Laboratory data

PrBrH2 (R-3m, hexagonal axes, 24 atoms per cell) by measurement -> cell volume V 425 Å³
ZnO (zincblende, F-43m, 8 atoms per cell, 298 K) by measurement -> cell volume V 96 Å³
LaRu4B4 (P42/n, 18 atoms per cell, single crystal, single-crystal diffraction) by measurement -> cell volume V 228 Å³
LaIrSi (cubic LaIrSi type, P213, 12 atoms per cell, X-ray powder diffraction) by measurement -> cell volume V 259 Å³
C4H6S (Cmce, Z = 8, 293 K, diffraction) by measurement -> cell volume V 862 Å³
GaCu(CN)4 (P-43m, Z = 1, X-ray powder diffraction) by measurement -> cell volume V 188 Å³
C7H13N2 (P-1, Z = 2, 150 K, diffraction) by measurement -> cell volume V 360 Å³
TbSF (P4/nmm, 6 atoms per cell, single crystal, 293 K, single-crystal X-ray diffraction) by measurement -> cell volume V 99 Å³
Mg3Sb2 (P-3m1, Z = 1, polycrystal, powder X-ray diffraction) by measurement -> cell volume V 130 Å³
CaMnSiHO5 (P212121, 36 atoms per cell, 100 K, diffraction) by measurement -> cell volume V 366 Å³
MgSO4 (Pnma, Z = 4, 300 K, diffraction) by measurement -> cell volume V 273 Å³
NdBPd3 (Pm-3m, 5 atoms per cell, diffraction) by measurement -> cell volume V 73 Å³